Crystal & Space group & System & measured & Method & Result \\
\hline
Ti3Ni2Be4Tl & P4/mmm & - & - & the learned potential PET-OMATPES, at its own relaxed structure and not DFT's & volume in a learned potential, at its own relaxed structure 12.56 Å³ per atom; formation energy in a learned potential, at its own relaxed structures -0.161 eV per atom; energy above rivals in a learned potential, at its own relaxed structures 153 meV per atom \\
Pt4SbTe3 & Pm & - & - & r2SCAN+rVV10 & highest plasma frequency of any direction 6.44 eV; mean plasma frequency within the layers 5.79 eV \\
rhombohedral BiInSe3 & R3m & freestanding sheet, 1 layer & - & PBE+D3(BJ) & cleavage energy 0.39 J/m² \\
trigonal HfGeSn3S5Se5 & P3m1 & - & - & PET-OMat-S+D3(BJ) (machine-learned potential) & formation energy -0.60 eV per atom \\
hexagonal ordered W0.5Mo0.5B2 & P-6m2 & - & - & r²SCAN & calculated band gap 0.00 eV \\
2H-NbSe2 & P63/mmc & - & volume 21.44 Å³/atom (diffraction) & r2SCAN+rVV10 & volume 22.3 Å³ per atom \\
anatase TiO2 & - & - & TiO2 (I41/amd): thermal conductivity 13.9 W/(m K) (film, 345 nm, in the basal plane, 295 K, beam-offset time-domain thermoreflectance), thermal conductivity 4.3 W/(m K) (film, 345 nm, along c, 295 K, time-domain thermoreflectance); TiO2 (anatase, I41/amd): thermal conductivity 5.7 W/(m K) (300 nm polycrystalline sputtered film, through-thickness, electrical conductivity below 3 S/m, pulsed light heating thermoreflectance) & PET-OMat-S+D3(BJ) (machine-learned potential) & mean lattice thermal conductivity at 300 K 8.805 W/(m K); lattice thermal conductivity across the c axis at 300 K 10.66 W/(m K); lattice thermal conductivity along the c axis at 300 K 5.086 W/(m K); mean lattice thermal conductivity at 300 K with a single isotope of each element 8.830 W/(m K) \\
triclinic MnAlSb2O6 & P1 & - & - & r2SCAN+rVV10 & Debye mean of the sound speeds 2.27 km/s; highest sound speed in any direction 6.70 km/s; lowest sound speed in any direction 1.48 km/s; acoustic impedance of a polycrystal 20.1 MRayl; least lattice thermal conductivity at 300 K by Cahill's model 0.79 W/(m K) \\